Ba5Ge2N6 (C2/c) by r²SCAN+rVV10 -> ρ 5.87 g/cm³, energy relative to competing phases -3 meV/atom, E_coh 4.48 eV per atom
WCaO4 (I4_1/a), at 6 GPa by hybrid DFT (HSE06) (remark: without LO-TO splitting) -> ω_max(Γ) 963 cm^-1 [measured: WCaO4 (I41/a) at ambient pressure: highest zone-centre phonon 910 cm⁻¹ (spontaneous Raman)]
ZrPt2S3Se3 (P3m1) by HSE06+D3 -> V/N 21.4 A^3/atom
HfFeTe (F-43m) by r²SCAN with the gap of HSE06, with independent particles -> imaginary part of the film's refractive index at 365 nm 3.24, thin-film refractive index (n) at λ = 365 nm 4.97
Sr4LaBiTe4 (I4/m) by r²SCAN+rVV10 -> magnetic moment per atom 0.00 μB/atom
Y5SiTe4 (I4/m) by r²SCAN+rVV10 -> computed band gap Eg 0.00 eV
C7H6S5 (P-1) by r²SCAN+rVV10 -> B/G ratio 1.91, longitudinal elastic wave velocity (vl) 3.32 km s⁻¹, shear sound velocity 1.84 km s⁻¹, average sound velocity 2.05 km s⁻¹, Debye temperature TD 259 K, amorphous limit of the lattice thermal conductivity 0.70 W m⁻¹ K⁻¹
Ni3Mn8Nb (P3m1) by DFT-PBEsol -> V/N 11.2 A^3/atom